{"formula": "holmium ruthenium germanide (HoRu2Ge2)", "sg": "I4/mmm", "xc": "r2SCAN meta-GGA", "bare Drude plasma energy [eV]": 4.37, "lowest unscreened intraband plasma energy over electric-field directions [eV]": 3.81, "energy of the lowest-lying plasmon [eV]": 15.61, "solar absorptance of an opaque sample [%]": 50, "light transmittance τv of a 10 nm layer [%]": 30, "hyperbolic window width [eV]": 0.00}
{"formula": "Br6GeV2", "sg": "C2/m", "xc": "HSE06 hybrid DFT", "maximum absolute local magnetic moment on V (atomic-sphere integration) [Bohr magnetons]": 2.59}
{"formula": "As2SSc4Se", "sg": "P2/m", "xc": "r2SCAN meta-GGA", "orbital-resolved DOS at EF for Sc 3d (eV⁻¹ per Sc atom)": 0.69, "orbital-resolved DOS at EF for As 4s (eV⁻¹ per As atom)": 0.004, "orbital-resolved DOS at EF for As 4p (eV⁻¹ per As atom)": 0.067, "orbital-resolved DOS at EF for Se 4p (eV⁻¹ per Se atom)": 0.070, "orbital-resolved DOS at EF for S 3p (eV⁻¹ per S atom)": 0.060}
{"formula": "lanthanum yttrium sulfide (LaY2S3)", "sg": "P-3m1", "xc": "r2SCAN meta-GGA", "Drude plasma energy ħΩ_p [eV]": 5.65, "rms band velocity at the Fermi level [×10⁵ m/s]": 7.55, "figure of merit ρ0λ [×10⁻¹⁶ Ω m²]": 12.5, "lowest plasma frequency ωp [eV]": 5.53, "Drude plasma energy (maximum over directions) [eV]": 5.89, "ρ0λ along the best axis [×10⁻¹⁶ Ω m²]": 11.7}
{"formula": "intermetallic HfTiFeRu", "sg": "P4mm", "xc": "r2SCAN meta-GGA", "DOS at the Fermi level (SOC included) [per eV per atom]": 0.28, "cohesive energy Ec including the spin-orbit interaction [eV per atom]": 5.83}
{"formula": "ruthenium tantalum selenide (RuTa3Se8)", "sg": "Imm2", "xc": "r²SCAN+rVV10", "Ru 4d PDOS per atom integrated over occupied states": 7.0, "barycentre of the filled part of the Ru 4d band referenced to the Fermi energy [eV]": -3.23, "Ta 5d PDOS per atom integrated over occupied states": 3.9, "Se 4p PDOS per atom integrated over occupied states": 4.3, "barycentre of the filled part of the Se 4p band referenced to the Fermi energy [eV]": -3.59}
{"formula": "rhombohedral MoS2(0001) covered by tetragonal InGaP2(112) [zincblende (110)]", "xc": "r²SCAN+rVV10 with HSE06 band edges", "valence-band offset (InGaP2 minus MoS2) [eV]": 0.166, "conduction-band offset (InGaP2 minus MoS2) [eV]": 0.536}
{"formula": "MgTi3N4", "sg": "Cmmm", "xc": "r2SCAN meta-GGA", "CIE L*": 51, "CIE a*": 1, "color parameter b*": -10, "chroma C*": 10}
{"formula": "Ti(AsO4)F", "sg": "C2/c", "xc": "r2SCAN meta-GGA", "remark": "without LO-TO splitting", "highest Γ-point phonon frequency [cm-1]": 956}
{"formula": "intermetallic MoPt6Cu", "sg": "P4/mmm", "xc": "r2SCAN meta-GGA", "modulus of the Mo atomic spin moment with SO coupling [Bohr magnetons]": 0.27}
{"formula": "lead scandium tantalum oxide (Pb2ScTaO6)", "sg": "P4/mmm", "xc": "SevenNet-0+D3(BJ) (machine-learned potential)", "V/N [Å³/atom]": 13.5}
{"formula": "Rb4P2S6·6H2O", "sg": "P2_1/c", "xc": "r2SCAN meta-GGA", "formation energy relative to the convex hull [meV per atom]": 6, "atomisation energy per atom [eV per atom]": 3.50, "density [g cm⁻³]": 2.41}
{"formula": "orthorhombic perovskite CaF3K", "case": "sulfur at the fluorine position (S_{F}), on the 8d position, fractional coordinates 0.21, 0.54, 0.71", "xc": "HSE06 hybrid DFT", "remark": "further charges may be stable", "triple donor level (3+/2+) above Ev [eV]": 2.52, "triple donor level (3+/2+) below Ec [eV]": 6.44, "double donor level (2+/+) above Ev [eV]": 2.73, "double donor level (2+/+) below Ec [eV]": 6.23, "donor level (+/0) above Ev [eV]": 3.56, "donor level (+/0) below Ec [eV]": 5.40}
{"formula": "titanium rhodium arsenide (TiRhAs)", "sg": "P-62m", "xc": "PET-OMAD-S (machine-learned potential)", "formation energy per atom [eV per atom]": -0.88}
{"formula": "intermetallic Hf2Ta3Ru", "sg": "P6_3/mmc", "xc": "r2SCAN meta-GGA", "calculated band gap [eV]": 0.00}
{"formula": "nickel technetium oxide (NiTc2O8)", "sg": "P-3", "xc": "r²SCANh", "remark": "the magnetic order is undecided", "net spin moment [μB per atom]": 0.18}
{"formula": "potassium mercury chromium fluoride (KHgCrF6)", "sg": "P-31c", "xc": "r²SCAN+U", "formation energy per atom [eV per atom]": -2.60}
{"formula": "niobium vanadium beryllium boride (Nb3VBe4B4)", "sg": "P-6m2", "xc": "r2SCAN meta-GGA", "formation energy per atom [eV per atom]": -0.64}
{"formula": "Ga2Se2Te", "sg": "I41md", "case": "+0.5% uniaxial strain along [001]", "xc": "DFT (PBEsol)", "V/N [Å³/atom]": 28.3, "measured": "unstrained Ga2Se2Te (I41md): volume 28.26 Å³/atom (diffraction)"}
{"formula": "barium strontium bismuth nitride (Ba3Sr3Bi2N2)", "sg": "P6_3/mmc", "xc": "r²SCAN+rVV10", "vibrational Helmholtz energy A_vib at 50 K [meV per atom]": 23, "vibrational Helmholtz energy A_vib at 100 K [meV per atom]": 15, "vibrational Helmholtz energy A_vib at 200 K [meV per atom]": -14, "vibrational Helmholtz energy A_vib at 298 K [meV per atom]": -53, "vibrational Helmholtz energy A_vib at 600 K [meV per atom]": -219, "vibrational Helmholtz energy A_vib at 1000 K [meV per atom]": -498}
{"formula": "InGaAl2N4", "sg": "Pmm2", "xc": "r2SCAN meta-GGA", "formation energy per atom [eV per atom]": -0.95}
{"formula": "nickel palladium antimonide (NiPd3Sb2)", "sg": "Cmc2_1", "case": "hydrogen interstitial (H_{i})", "xc": "r2SCAN meta-GGA", "interstitial hydrogen binding energy [eV]": -0.18, "V(host + one H atom) − V(host) [Å3]": 2.7, "Δμ_tot of the cell upon incorporation of a single H atom [Bohr magnetons]": 0.00}
{"formula": "B3 AlSb(100)/chalcopyrite CuInTe2(001) junction, lattice match 3", "xc": "r²SCAN+rVV10", "smallest atom-to-atom distance between the two slabs [Å]": 2.53}
{"formula": "barium palladium antimonide (BaPd3Sb)", "sg": "Imma", "xc": "r2SCAN meta-GGA", "average QTAIM charge of Ba [e]": 1.37, "average QTAIM charge of Pd [e]": -0.47, "average QTAIM charge of Sb [e]": 0.05}